DFT results

Ti2IrAu (Fm-3m) was studied in DFT-r2SCAN, where its volume equals 16.0 Å³ per atom.

Within MACE-MPA-0+D3(BJ) (machine-learned potential), LiGaSi (F-43m) is found to have a volume of 16.1 Å³ per atom. Measurements on it find a volume of 18.83 Å³/atom (diffraction).

Within DFT-PBE, LiRu2Si (Fm-3m, No. 225) is found to have a volume of 12.2 Å³ per atom.

Within PET-OMAD-S (machine-learned potential), beta-silicon carbide (at p = 8 GPa) is found to have a volume of 10.0 Å³ per atom. Measurements on SiC (F-43m) at ambient pressure find a volume of 10.35 Å³/atom (diffraction).